Calculated properties

According to PBE+D3(BJ), ordered W0.25Mo0.75S1.25Se0.75 in Pm, No. 6 has a static dielectric constant of 13.3.
At the DFT-r2SCAN level, CaPtGe3 in I4mm, No. 107 shows a bulk modulus of 93 GPa.
According to r2SCAN+rVV10, LiAs2O3I in P321 has a magnetic moment of 0.00 μB/atom.
At the DFT-HSE06 level, RbAgPd2F6 in R32, No. 155 shows a formation energy of -1.64 eV/atom.
According to DFT-r2SCAN, Na2Au in Cmcm, No. 63 has a width of the clear window above the lowest plasmon of 0.00 eV, a width of the hyperbolic range of photon energy of 0.29 eV, a chroma C* of 7, a lightness L* of 83, a redness a* of -2 and a yellowness b* of 7.
According to DFT-r2SCAN, Lu3Si3C2H in P-62m has a formation energy of -0.25 eV/atom.
At the r2SCAN+rVV10 level, AgCrP2Se6 in P-31c shows a formation energy of -0.35 eV/atom.
According to DFT-r2SCAN, Ni2AlSi3 in R3m has a magnetic moment of 0.00 μB/atom.
According to HSE06 with charge correction, and PBE+U band edges corrected to HSE06, Ga32In4N36:(Ca–S) has a level above the valence edge of 0.5273 eV and a luminescence energy of 1.91 eV.
At the EAM (force field) level, dhcp Al in P63/mmc shows a shear modulus (Hill average) of 22.83 GPa, a Young's modulus (Hill average) of 62.13 GPa, an elastic constant C11 of 126.1 GPa, an elastic constant C12 of 67.80 GPa, an elastic constant C13 of 52.65 GPa and an elastic constant C33 of 88.45 GPa. When Al (Fm-3m) is measured, the Young's modulus is 70 GPa (bulk). When Al (fcc, Fm-3m) is measured, the shear modulus is 25 GPa (298 K).
According to PET-OMAD-S (machine-learned potential), fluorite CdF2 in Fm-3m (at 10 GPa) has a shear modulus (Hill average) of 36.38 GPa, a Young's modulus (Hill average) of 101.3 GPa, an elastic constant C11 of 231.2 GPa, an elastic constant C12 of 120.5 GPa, an elastic constant C44 of 27.31 GPa and a Poisson's ratio (Hill average) of 0.393. Measurements on CdF2 (Fm-3m) at ambient pressure find a shear modulus of 33 GPa and a C44 of 21.8 GPa. Measurements on CdF2 (fluorite, Fm-3m) at ambient pressure find a C11 of 186 GPa (single crystal, 300 K, ultrasonic), a C12 of 66.2 GPa (single crystal, 295 K) and a Poisson's ratio of 0.358 (295 K, Hill average of single-crystal constants, ultrasonic pulse).
At the HSE06@PBE level, ordered Ga0.5Al0.5N in P3m1, No. 156 (+0.75% uniaxial strain along [0001]) shows a computed band gap of 3.76 eV.